Calculated properties

C16H14BrCuN2O in P-1, No. 2 / r²SCAN+rVV10 / electrons per atom (filled shells, N 2p): 3.2 / band centre from the valence band top (filled shells, N 2p): -6.33 eV / electrons per atom (filled shells, H 1s): 0.7 / band centre from the valence band top (filled shells, H 1s): -6.56 eV / electrons per atom (filled shells, Cu 3d): 9.7 / band centre from the valence band top (filled shells, Cu 3d): -1.24 eV
CaNiAl in Pbcm, No. 57 / r²SCAN / electrons per atom (filled shells, Ni 3d): 9.0 / band centre from the Fermi level (filled shells, Ni 3d): -1.81 eV / electrons per atom (filled shells, Al 3p): 2.8 / band centre from the Fermi level (filled shells, Al 3p): -2.80 eV
Cu2CdGeTe4 in I-42m, No. 121 / LDA / volume: 27.3 Å³ per atom
Cs3CePu2Te6 in C2/m, No. 12 / r²SCAN+rVV10 / magnetic moment: 0.92 μB per atom
zircon-type scandium vanadate in I41/amd, No. 141, Mo_{V} / DD-RSH-CAM (remark: further charges may be stable) / transition level above valence band (+1/0): 4.49 eV / transition level below conduction band (+1/0): 1.15 eV
BaCo2C2 in I4/mmm, No. 139 / GGA-PBEsol / elastic constant C33: 220.3 GPa / elastic constant C44: 55.45 GPa / Poisson's ratio (Hill average): 0.246 / longitudinal speed of sound in a polycrystal: 6.023 km/s / transverse speed of sound in a polycrystal: 3.494 km/s / elastic Debye temperature: 491.3 K
KSnH3 in P21/m / r²SCAN / hole density of states mass: 1.2 m_e / effective density of valence states at 300 K: 3.4e+19 per cm³ / distance to the next valence band: 0.98 eV
Ta4Cr2C3P3 in C2/c, No. 15 / r²SCAN / site moments (Cr): 2.21 μB
Cs6Cr2O7 in P21/c, No. 14 / r²SCAN+U / elastic constant (C46): 0.2 GPa
Ti2CuBi3 in P-4m2, No. 115 / r²SCAN / site moments (Ti): 0.35 μB
LaInGe in Cmcm, No. 63 / r²SCAN / states at the Fermi level per eV per atom of its element (La 5d): 0.25 / states at the Fermi level per eV per atom of its element (La 4f): 0.086 / states at the Fermi level per eV per atom of its element (In 5s): 0.048 / states at the Fermi level per eV per atom of its element (In 5p): 0.15 / states at the Fermi level per eV per atom of its element (Ge 4s): 0.004 / states at the Fermi level per eV per atom of its element (Ge 4p): 0.32
AlBiO4 in Cmcm, No. 63 / HSE / calculated smallest direct gap: 1.888 eV
Nb6CuTe in Pm-3, (100) surface / r²SCAN / surface energy: 1.90 J/m²
CaLa2Rh4Sb3 in P-4m2 / r²SCAN / calculated band gap with spin-orbit coupling: 0.00 eV
Hg3SeTe2 in P3m1, No. 156 / OFR2 / formation energy: -0.17 eV per atom
β-lanthanum disulfide / HSE06 with spin–orbit coupling / undoped Seebeck coefficient (a, 900 K): -73 μV/K / undoped Seebeck coefficient (b, 900 K): -757 μV/K / undoped Seebeck coefficient (c, 900 K): -218 μV/K
tetragonal KN3 in I4/mcm, -3% uniaxial strain along [100], other dimensions held / GGA-PBEsol (remark: without LO-TO splitting) / highest zone-center phonon: 2107 cm⁻¹; vs measured: unstrained KN3 (I4/mcm): highest zone-centre phonon = 2002 cm⁻¹ (infrared)
monoclinic As2Se3(010)/orthorhombic BiInO3(010) / r²SCAN+rVV10 / work of separation: 0.538 J/m² / shortest distance across: 1.76 Å / interface dipole: 0.372 eV
KTl2MgF5 in Immm, No. 71 / r²SCAN / energy above hull: 55 meV/atom / cohesive energy: 4.00 eV/atom / density: 6.07 g/cm³ / formation energy with spin-orbit coupling: -2.728 eV/atom
Er2Pt in Pnma / r²SCAN / states at the Fermi level: 0.83 per eV per atom
W8Sb16O47S in P1, No. 1 / HSEsol / calculated band gap with spin-orbit coupling: 1.97 eV / density: 6.86 g/cm³ / energy above competing phases: 20 meV/atom
Ba2CaMgAl2F14 in C2/c / r²SCAN+rVV10 / shear modulus: 37 GPa / Young's modulus: 96 GPa
V2WCr in Fm-3m, No. 225 / r²SCAN / interband ε2 (3 eV): 24 / interband ε2 (5 eV): 15
Ba2Sn3O8 in C2/m, (31-1) surface, ending in O over O and Sn, from the bulk band edges / HSE / surface ionization energy: 6.91 eV
Ti2N2O in Cmc21, No. 36 / r²SCAN / calculated smallest direct gap: 2.491 eV
ScMo2Al4 in I4/mmm, No. 139 / r²SCAN / volume: 16.5 Å³ per atom
Cs2Cr2UO9(NO3)2 in P-1, No. 2 / r²SCAN / nearest neighbours (N–O): 1.21 Å / nearest neighbours (Cr–O): 1.59 Å / nearest neighbours (U–O): 1.77 Å / nearest neighbours (Cs–O): 3.10 Å
Rh3Sb2As2 in P21/c, No. 14 / r²SCAN / plasma frequency: 2.75 eV / rms Fermi velocity: 3.12 ×10⁵ m/s / resistivity times mean free path: 22.6 ×10⁻¹⁶ Ω m² / lowest plasma frequency: 2.48 eV / highest plasma frequency: 2.95 eV / resistivity times mean free path along best axis: 19.7 ×10⁻¹⁶ Ω m²
Na2UV2O6 in C2/m, No. 12 / r²SCAN+U / energy above hull: 105 meV/atom / density: 5.61 g/cm³
Ca2ScO3Cl in P4/nmm, No. 129, with the lattice vectors of Sr2ScO3Cl / M06 / calculated smallest direct gap: 6.184 eV
Ni6IrCu in P-6m2, No. 187 / r²SCAN / density: 11.27 g/cm³ / energy above competing phases: 38 meV/atom / cohesive energy: 4.83 eV/atom / states at Fermi level: 1.02 per eV per atom
KPdRhF6 in Imma, No. 74 / r²SCAN / volume: 16.1 Å³ per atom